Computed values

InV3O9 (C2/c) by r²SCAN+U → average volume per atom 16.7 A^3/atom
AlWTi<sub>2</sub> (No. 123) by LDA → lowest q = 0 optical phonon frequency ν<sub>opt</sub> (minus sign if imaginary) 193.4 cm-1
Al<sub>2</sub>LaCaSi<sub>2</sub> (No. 164) by r2SCAN → avg. Bader charge (Ca) 1.35 e, avg. Bader charge (La) 1.33 e, avg. Bader charge (Al) 1.17 e, avg. Bader charge (Si) -2.51 e
NbTiN<sub>2</sub> (No. 123) by r2SCAN → avg. Bader charge (Ti) 1.76 e, avg. Bader charge (Nb) 1.94 e, avg. Bader charge (N) -1.85 e
BaPd2P4 (I4/mmm), holes by HSE06+SOC → S (900 K, doping 1e+18 cm⁻³) 37 μV K⁻¹, S (900 K, doping 1e+19 cm⁻³) 37 μV K⁻¹, S (900 K, doping 1e+20 cm⁻³) 39 μV K⁻¹, S (900 K, doping 1e+21 cm⁻³) 42 μV K⁻¹
Al<sub>5</sub>Rh<sub>4</sub>Mn (No. 123) by r2SCAN → Mn 3d PDOS per atom integrated over occupied states 5.9, centroid of the occupied Mn 3d PDOS (E<sub>F</sub> = 0) -2.38 eV, Rh 4d PDOS per atom integrated over occupied states 8.5, centroid of the occupied Rh 4d PDOS (E<sub>F</sub> = 0) -3.44 eV, Al 3p PDOS per atom integrated over occupied states 2.1, centroid of the occupied Al 3p PDOS (E<sub>F</sub> = 0) -4.51 eV
ordered Cs<sub>0.5</sub>Rb<sub>0.5</sub>PbSb (No. 156), recoil-free γ-ray resonance absorption by antimony-121 by r²SCAN+rVV10 → mean isomer shift δ with respect to InSb -0.46 mm/s
ordered Mg<sub>0.4</sub>Cd<sub>0.2</sub>Zn<sub>0.4</sub>Se (No. 160) by PET-OMat-S (machine-learned potential) (remark: without LO-TO splitting) → highest phonon wavenumber at q = 0 (without LO–TO splitting) 309 cm-1
PdMg<sub>2</sub>Si (No. 160) by r2SCAN → spectral width of the hyperbolic regime 0.01 eV, absorptive part ε<sub>2</sub> of the interband dielectric function averaged from 800 to 2500 nm 8.0
RbH<sub>3</sub>FPO<sub>4</sub> (No. 33) by r2SCAN → high-frequency relative permittivity 2.15, lattice contribution to the permittivity ε<sub>latt</sub> 3.73, index of refraction 1.47, optical anisotropy Δn 0.039, below-gap reflectance 0.036, electronic contribution to the polarizability 8.29 Å³ per formula unit
breathing pyrochlore Cr<sub>4</sub>InCuSe<sub>8</sub>, spins tetrahedral by PBEsol → net magnetic moment μ 0.00 μB per atom
Bi<sub>2</sub>Ca<sub>2</sub>Se<sub>5</sub> (No. 164) by r²SCAN+rVV10 → stiffness matrix element C<sub>11</sub> 89.0 GPa, stiffness matrix element C<sub>12</sub> 24.4 GPa, stiffness matrix element C<sub>13</sub> 22.4 GPa, stiffness matrix element C<sub>33</sub> 46.7 GPa, stiffness matrix element C<sub>44</sub> 23.3 GPa, stiffness matrix element C<sub>14</sub> -9.8 GPa
roquesite (copper indium disulfide) by r2SCAN → per-axis rms displacement of Cu atoms from equilibrium at 298 K 0.131 Å, per-axis rms displacement of In atoms from equilibrium at 298 K 0.104 Å, per-axis rms displacement of S atoms from equilibrium at 298 K 0.099 Å
CH<sub>3</sub>Cl<sub>3</sub>Sn (No. 62), at 4 GPa by r²SCAN+D3(BJ) → unit cell dimension a 5.979 Å, b-axis lattice constant 8.713 Å, lattice parameter c 9.515 Å, ρ 3.217 g/cc, nearest-neighbor distance averaged over all atoms 1.682 Å, shortest C–X distance (X in the first shell) 1.081 Å [measured: CH3Cl3Sn (Pnma): a = 6.411, b = 9.564, c = 10.637 Å (293 K, diffraction, on the paper's own axes)]
MnGeBr<sub>4</sub> (No. 12) by r²SCAN+rVV10 → formation enthalpy -0.88 eV atom⁻¹
Au<sub>3</sub>Pd<sub>6</sub>Ni<sub>2</sub> (No. 2) by r2SCAN → local magnetic moment on Ni 1.16 Bohr magnetons
C20H30Cl2O2P2Pt (P-1) by r²SCAN+rVV10 shifted to the HSE06 gap → real part of the refractive index at 589 nm with the electric field 43° off the a axis 1.70, 589 nm refractive index along an indicatrix axis inclined at 38° to b 1.84, principal refractive index at 589 nm (axis inclined 24° to c) 1.90
Al<sub>3</sub>PdNi<sub>2</sub>Zr<sub>3</sub> (No. 189) by r2SCAN → absorptive part ε<sub>2</sub> of the interband dielectric function averaged from 800 to 2500 nm 30
Co<sub>4</sub>HoTb (No. 216), (111) slab by r2SCAN → E<sub>ad</sub> of F using r²SCAN -2.875 eV
chalcopyrite SnBeP<sub>2</sub> by Boltzmann equation in the hybrid HSE06 → fractional contribution of the wave-like channel to κ<sub>ph</sub> at T = 300 K (BTE, HSE06 force constants) 0.00 %, lattice thermal conductivity anisotropy ratio κ<sub>max</sub>/κ<sub>min</sub> at 300 K (BTE, HSE06) 1.10, lowest directional lattice thermal conductivity at 300 K from the Boltzmann transport equation with HSE06 35.73 W/m-K, average phonon broadening relative to mode frequency at 300 K from the BTE with the HSE06 hybrid functional 0.30 %, orientation-averaged phonon thermal conductivity at 300 K calculated with the HSE06 hybrid functional 38.2 W/m-K
NiSr<sub>2</sub>AsN (No. 123) by r2SCAN → Drude plasma energy ħΩ_p 4.33 eV, v<sub>F</sub>,rms 6.65 ×10⁵ m/s, ρ<sub>0</sub> × λ 18.3 ×10⁻¹⁶ Ω m², lowest free-carrier plasma energy 1.10 eV, ω<sub>p</sub>,max 7.33 eV, ρλ product along the best axis 6.50 ×10⁻¹⁶ Ω m²
beryllium diphosphide (BeP<sub>2</sub>) (No. 92), (001) slab, 17.0 Å film by LDA → valence band maximum below the vacuum level 5.57 eV
Mg<sub>2</sub>B<sub>2</sub>O (No. 166) by r2SCAN → average volume per atom 9.5 A^3/atom
Zr<sub>3</sub>Ca<sub>2</sub>O<sub>8</sub> (No. 12), N<sub>O</sub> center, site 4i at 0.1 0 0.41 by r²SCAN with HSE06 band edges → zero-phonon line (ZPL) for electron capture at q = 0 3.32 eV, structural relaxation energy after a defect of charge 0 captures an electron 1.33 eV, average phonon energy ⟨ħω⟩ for electron trapping at a defect of charge 0 58 meV, S (Huang–Rhys, lower bound) for e⁻ capture at q = 0 23.1, E<sub>em</sub> (radiative e⁻ capture, initial charge 0) 1.99 eV
MnNiCuO<sub>4</sub> (No. 74) by r²SCAN+U → ρ 5.63 g/cc, energy above the convex hull of competing phases 50 meV atom⁻¹
orthorhombic Sb2Se3 (Pnma) by rev-vdW-DF2 → unit cell dimension a 11.932 Å, b-axis lattice constant 4.026 Å, lattice parameter c 11.491 Å [measured: a = 11.68 Å (300 K, on the paper's own axes)]
NiPtIr<sub>2</sub> (No. 119) by PBEsol → average Fermi velocity 3.449 10⁵ m/s
MoK<sub>2</sub>O<sub>3</sub>S (No. 12), (20-1) slab, K-terminated, with KOS beneath by r2SCAN → directionally averaged tensile surface stress 0.1 N/m
Sc<sub>4</sub>Cu<sub>3</sub>Ba<sub>3</sub>O<sub>12</sub> (No. 140) by r²SCAN+U → energy above hull (E<sub>hull</sub>) 0.0 meV atom⁻¹, ρ 5.44 g/cc
4Hc-tantalum(IV) selenide by r²SCAN+rVV10 → modulus of the Ta atomic spin moment with SO coupling 0.36 Bohr magnetons, net μ<sub>spin</sub> (SOC) 0.71 μB per formula unit
In(001)/Ag<sub>2</sub>GeS<sub>3</sub>(110) junction by r²SCAN+rVV10 (remark: this method failed a lab check: work of separation) → work per unit area to separate the interface into two free surfaces 0.800 J m⁻²
Ag<sub>3</sub>Mg<sub>5</sub>La<sub>2</sub> (No. 36) by r2SCAN → Drude plasma energy ħΩ_p 2.39 eV, v<sub>F</sub>,rms 2.81 ×10⁵ m/s, ρ<sub>0</sub> × λ 27.4 ×10⁻¹⁶ Ω m², lowest free-carrier plasma energy 1.76 eV, ω<sub>p</sub>,max 3.16 eV, ρλ product along the best axis 17.0 ×10⁻¹⁶ Ω m²